Ta8Cr (No. 139) by GGA-PBEsol → V/N 17.0 Å³/atom
CsAlO2 (Fd-3m) by r2SCANh → V/N 16.6 Å³/atom [experiment: volume 16.60 Å³/atom (diffraction)]